Calculated properties

Q: What does r2SCAN+rVV10 give for SrPd2(111) on a ZrIr3(111) substrate?
A: The work of separation is 3.14 J/m², the shortest interatomic distance across the interface is 2.68 Å and the Φ(SrPd2) − Φ(ZrIr3) is -1.92 eV.

Task: estimate the r2SCAN meta-GGA result for RhPd4Au [C2/m].
Answer: average volume of rhodium atoms by Bader partitioning 14.9 Å³, average volume of palladium atoms by Bader partitioning 14.9 Å³ and average volume of gold atoms by Bader partitioning 16.8 Å³

Task: estimate the HSE06 hybrid DFT result for Ru8Ga [I4/mmm] (with the lattice vectors of Cu8Ga).
Answer: theoretical band gap 0.00 eV

Q: What does r2SCAN meta-GGA give for the YIn3/c-BN(110) contact?
A: The interfacial energy per unit area (γ_int) is 3.04 J/m².

Task: estimate the HSE06 hybrid DFT result for Ni2Mo3O8 [P6_3mc].
Answer: maximum on-site magnetic moment 1.71 Bohr magnetons, saturation magnetization 0.00 T and energy by which FM order is favored over the best competing order -266 meV per magnetic atom
When it is measured, the ordered moment is 1.1 μB (hexagonal, polar honeycomb M2Mo3O8 type, single crystal, for Ni, 2 K, single-crystal neutron diffraction).

Q: What does r2SCAN + spin-orbit coupling give for Co2PdPtSi2 [P4mm]?
A: The spin-only magnetisation is 0.07 T.

Task: estimate the r2SCAN meta-GGA result for MgCoP [P4/nmm].
Answer: lightness in the CIE L*a*b* color space 66, redness (a*) 4, b* value -4 and C* (CIELAB color) 6

Q: What does r2SCAN+SOC give for NbRu3 [P6_3/mmc]?
A: The formation energy from the elements is -0.14 eV per atom.

Task: estimate the r2SCAN meta-GGA result for Ti2CoZn2 [I4/mmm] (remark: metallic, and in good metals electrons carry most of the heat).
Answer: bulk-to-shear modulus ratio 1.91, speed of sound (longitudinal) 5.53 km s⁻¹, S-wave velocity VS 3.07 km s⁻¹, Debye-averaged speed of sound 3.42 km s⁻¹, TD 419 K and κph,min 1.1 W/(m K)

Q: What does r2SCAN+U give for Sr3Co2O7 [I4/mmm] (remark: metallic, and in good metals electrons carry most of the heat)?
A: The bulk-to-shear modulus ratio is 1.80, the speed of sound (longitudinal) is 6.43 km s⁻¹, the S-wave velocity VS is 3.63 km s⁻¹, the Debye-averaged speed of sound is 4.04 km s⁻¹, the TD is 520 K and the κph,min is 1.4 W/(m K).

Q: What does r2SCAN meta-GGA give for BaCuV2O7 [Pnma] (600 K)?
A: The median phonon MFP for thermal transport is 6.5 nm, the median group speed of heat-conducting phonon modes is 2.4 km s⁻¹ and the thermal-conductivity-weighted median phonon lifetime is 2.5 ps.

Task: estimate the r2SCAN meta-GGA result for BaPbAl4O2(BO3)4 [P21/m].
Answer: net spin moment 0.00 μB/atom